DFT results

We ran HSE06+D3(BJ) on Mo3Se2Te4 (P3m1) (remark: doubtful: it includes the strain energy of another functional's geometry) and found that its ΔHf is -0.41 eV atom⁻¹.
We ran AM05 on Na2CdPbS2Se2 (Fmm2) and found that its ΔHf is -0.62 eV atom⁻¹.
We ran r2SCAN+D3(BJ) on chalcopyrite AgGaSe2 (I-42d) and found that its ΔHf is -0.52 eV atom⁻¹. In the lab, it shows a formation enthalpy of -239.4 kJ/mol (298 K, EMF).
When D024 ZrPd3 (P63/mmc) is calculated with r2SCAN meta-GGA, the ΔHf is -0.84 eV atom⁻¹. As measured, ZrPd3 (P63/mmc) has a formation enthalpy of -338 kJ/mol.
When CdSc2ZrO (P4/mmm) is calculated with DFT (PBEsol), the ΔHf is -1.39 eV atom⁻¹.
When YbGa2 (P6/mmm) is calculated with r2SCAN meta-GGA, the ΔHf is -0.63 eV atom⁻¹.
We ran r2SCAN+rVV10 on SrZnOSe (P6_3mc) and found that its ΔHf is -2.02 eV atom⁻¹.
When Ag3Si (P6_3/mmc) is calculated with MACE-MPA-0 (machine-learned potential), the ΔHf is 0.17 eV atom⁻¹.
We ran r2SCAN+U on LaNiF6 (P-1) and found that its ΔHf is -3.15 eV atom⁻¹.
When Mn5Co6Ga (Cmmm) is calculated with MACE-MPA-0 (machine-learned potential), the ΔHf is -0.12 eV atom⁻¹.
We ran HSE06+D3(BJ) on Nb2Ta2S7Te (Pm) and found that its ΔHf is -1.17 eV atom⁻¹.
We ran PET-MAD-S 1.6 (machine-learned potential) on Al3P2As (C2/c) and found that its ΔHf is -0.35 eV atom⁻¹.
We ran DFT-LDA on BaLi4Bi2 (R-3m) (remark: doubtful: it includes the strain energy of another functional's geometry) and found that its ΔHf is -0.76 eV atom⁻¹.
We ran optB88-vdW on SrMn2As2 (P-3m1) and found that its ΔHf is -0.62 eV atom⁻¹.
When Na2Ga2O2SSe (Pm) is calculated with DFT-LDA (remark: doubtful: it includes the strain energy of another functional's geometry), the ΔHf is -1.50 eV atom⁻¹.
We ran r2SCAN meta-GGA on Sc5GeS4 (I4/m) and found that its ΔHf is -1.91 eV atom⁻¹.
When beta-ThSi2 is calculated with HSE06 hybrid DFT, the ΔHf is -0.65 eV atom⁻¹. When ThSi2 (P6/mmm) is measured, the formation enthalpy is -174.1 kJ/mol (hexagonal, 298 K).
We ran mBEEF on AlYAg2 (Fm-3m) (remark: doubtful: it includes the strain energy of another functional's geometry) and found that its ΔHf is -0.43 eV atom⁻¹.
We ran DFT (PBEsol) on BaBi2 (Cmcm) and found that its ΔHf is -0.68 eV atom⁻¹.
We ran r2SCAN meta-GGA on Fe5Al2SiB2 (Pm) and found that its ΔHf is -0.20 eV atom⁻¹.
We ran DFT-LDA on Bi2GaO4F (C2/m) (remark: doubtful: it includes the strain energy of another functional's geometry) and found that its ΔHf is -1.87 eV atom⁻¹.
When EuI2·2H2O (C2/c) is calculated with r2SCAN meta-GGA, the ΔHf is -1.34 eV atom⁻¹.
We ran r2SCAN+rVV10 on Ca3CdZnAs2S2 (R-3m) and found that its ΔHf is -1.50 eV atom⁻¹.
We ran r2SCAN meta-GGA on La3Sb5O12 (I-43m) and found that its ΔHf is -2.37 eV atom⁻¹.
We ran r2SCAN meta-GGA on the random-alloy phase of In0.208Y1.792O3 (Ia-3) and found that its ΔHf is -3.65 eV atom⁻¹.
When KNbS2 (R3m) is calculated with r2SCAN meta-GGA, the ΔHf is -1.40 eV atom⁻¹.
We ran r2SCAN meta-GGA on CsRb2AgF5 (Immm) and found that its ΔHf is -2.40 eV atom⁻¹.
We ran r2SCAN meta-GGA on NiIr4 (I4/m) and found that its ΔHf is 0.01 eV atom⁻¹.
We ran vdW-DF on Na2NiO2 (P-3m1) and found that its ΔHf is -1.06 eV atom⁻¹.
When Ni3Zn5 (Cmmm) is calculated with r2SCAN meta-GGA, the ΔHf is -0.20 eV atom⁻¹.
We ran DFT (PBEsol) on Y4N3 (I4/mmm) and found that its ΔHf is -1.55 eV atom⁻¹.
When Pu2SOF2 (P-4m2) is calculated with DFT (PBEsol), the ΔHf is -2.85 eV atom⁻¹.